formula; symmetry; case; theory; remark; result; lab value
Ag1 O8 V3; P-3m1; -; HSE; -; calculated band gap 1.93 eV; -
Bi1 In4 Sb3; I4mm; under an applied pressure of 2 GPa; r2SCAN-L; -; volume 28.5 Å³ per atom; -
Nb1 Ta1; P4/mmm; -; r2SCAN+SOC; -; volume 18.0 Å³ per atom; -
Co1 Zn1; P-6m2; -; PBEsol+DMFT at 600 K with a fixed double counting; -; magnetic ions' share of the states at the poorer edge of the gap by DMFT, taken as 0 if there is no gap or a wide band sets it 0.00 %; -
Ag1 As1 In2 Se2; I-4m2; -; r2SCAN+rVV10; -; "density 5.68 g/cm³; energy above competing phases 15 meV/atom; cohesive energy 3.26 eV/atom"; -
scheelite-type BaMoO4; I41/a; Cl on O's site; r2SCAN with HSE06 band edges; -; emission width at 300 K (hole capture at charge 0) 0.64 eV; -
C10H7ClN4O7; P-1; -; r2SCAN+rVV10; -; "nearest neighbours (C–C) 1.38 Å; nearest neighbours (C–Cl) 1.70 Å"; -
C18H22MgO14; P-1; -; r2SCAN + SOC; -; "valence spin splitting 0.00 meV; valence spin splitting coefficient α 0.00 eV Å; conduction spin splitting 0.00 meV; conduction spin splitting coefficient α 0.00 eV Å"; -
(010) N3 W1 Y1 surface; C2/m; film thickness 5.3 Å; GGA-PBEsol; -; calculated smallest direct gap 0.261 eV; -
K2MgTe2; Ibam; -; r2SCAN+rVV10; -; volume 36.9 Å³ per atom; -
Sr2Fe2F10·H2O; Cmce; -; r2SCAN+U; -; "largest spin moment within a sphere 4.08 μB; mean spin splitting in the top 1 eV of filled states 0.005 eV; mean spin splitting in the bottom 1 eV of empty states 0.00 eV; best other order less best altermagnet -0.1 meV per magnetic atom"; -
Ag1 Al1 Se4 Sn1; Imma; -; r²SCAN; -; "energy above hull 33 meV/atom; cohesive energy 3.41 eV/atom; density 5.60 g/cm³; formation energy with spin-orbit coupling -0.570 eV/atom"; -
O7 Rb2 Sr1 U2; I4/mmm; -; HSE; -; calculated least direct gap 3.79 eV; -
B1 Fe6 Zn2; Fm-3m; -; r²SCAN; -; "field gradient Vzz (Fe) -6.05 ×10²¹ V/m²; field gradient's asymmetry (Fe) 0.00; field gradient Vzz (Zn) 0.00 ×10²¹ V/m²; field gradient Vzz (B) 0.00 ×10²¹ V/m²"; -
Cr1 Ni4 Pd1; F-43m; same cell size and shape as WPdNi4; MS-PBEl; -; net magnetic moment 0.95 μB per atom; -
Ga4 In1 P4 Sb1; Cm; -; r²SCAN; -; "highest zone-centre vibration of the computed cell 371.4 cm⁻¹; energy of mixing from In5P4Sb and Ga5P4Sb in the Cm structure 7.409 meV/atom"; -
barium zinc oxysulfide (BaZnOS); P3m1; -; r²SCAN; -; "field gradient Vzz (S) -7.55 ×10²¹ V/m²; field gradient's asymmetry (S) 0.00; quadrupole coupling size (S) 12.7 MHz; highest NQR line (S) 6.34 MHz"; -
C1 Ir1 V2; R-3m; -; r²SCAN; -; "field gradient Vzz (V) -0.04 ×10²¹ V/m²; field gradient's asymmetry (V) 0.00; field gradient Vzz (C) 0.10 ×10²¹ V/m²; field gradient's asymmetry (C) 0.00"; -
Fe1 Nb2 Pt1; P4/mmm; -; r²SCAN; -; calculated band gap with spin-orbit coupling 0.00 eV; -
Al1 Mg2 Si2; Immm; uniaxial strain ε = +0.8% along [010]; N12-SX; -; density of states within about 0.2 eV of the Fermi level 0.275 states/eV per atom; -
S6 Sr1 Ta2; C2/m; -; r2SCAN+rVV10; -; "calculated least direct gap 1.63 eV; calculated band gap with spin-orbit coupling 1.46 eV"; -
In1 S5 Sr2 Y1; Cmc21; -; r2SCAN shifted to the HSE06 gap; -; "refractive index at 589 nm (along a) 2.45; refractive index at 589 nm (along b) 2.44; refractive index at 589 nm (along c) 2.47"; -
Sr2Ru3O8; C2/m; (31-1) surface, ending in O over O and Ru; r²SCAN; -; surface energy 0.93 J/m²; -
Ba1 N3 V1; Cmcm; under an applied pressure of 16 GPa; GGA-PBEsol; without LO-TO splitting; highest zone-center phonon frequency 1309 cm⁻¹; -
wurtzite beryllium oxide; -; fluorine atom occupying an oxygen lattice site neighboring a fluorine atom occupying an oxygen lattice site (FO–FO); HSE; F_O–F_O(-3) may not be converged; "transition level above valence band (-2/-3) 8.54 eV; transition level below conduction band (-2/-3) 1.04 eV"; -
Al2 As4 Ga1 Tl1; P-421m; -; r2SCAN+rVV10; -; "density 5.33 g/cm³; energy above competing phases 90 meV/atom; cohesive energy 3.47 eV/atom"; -
chalcopyrite-type zinc tin phosphide; -; cobalt atom occupying a tin lattice site (CoSn), on 1 of 8 sublattice sites; HSE; doubtful; calculated widest gap near the Fermi level 0.675 eV; undoped ZnSnP2 (I-42d): band gap 1.62 eV
(100) As1 Cd2 Ge2 P3 surface; C2; outermost layer half a layer of P, subsurface CdGe; r²SCAN; -; tensile surface stress averaged over directions 1.2 N/m; -
2H-indium arsenide; -; niobium atom occupying an indium lattice site (NbIn), on 1 of 18 sublattice sites; HSE; doubtful; "calculated widest gap near the Fermi level 0.316 eV; net spin moment of the cell 2 μB"; InAs (wurtzite, P63mc): band gap 0.48 eV (nanostructure, 10 K, polarized photocurrent spectroscopy)
Ce1 Ga3 Pt1; I4mm; -; r²SCAN; -; "nearest neighbours (Pt–Ga) 2.44 Å; nearest neighbours (Ce–Ga) 3.20 Å"; -
CeReB4; Pbam; -; r²SCAN; -; resistivity times mean free path along worst axis 34.2 ×10⁻¹⁶ Ω m²; -
amorphous indium gallium magnesium oxide (Ga/(In+Ga+Mg) = 0.16, Mg/(In+Ga+Mg) = 0.13); -; -; r2SCAN+rVV10; a learned potential made the glass; "harmonic heat capacity (100 K) 0.175 J/(g K); harmonic heat capacity (150 K) 0.258 J/(g K); harmonic heat capacity (200 K) 0.322 J/(g K); harmonic heat capacity (250 K) 0.368 J/(g K); harmonic heat capacity (300 K) 0.401 J/(g K); harmonic heat capacity (400 K) 0.442 J/(g K)"; -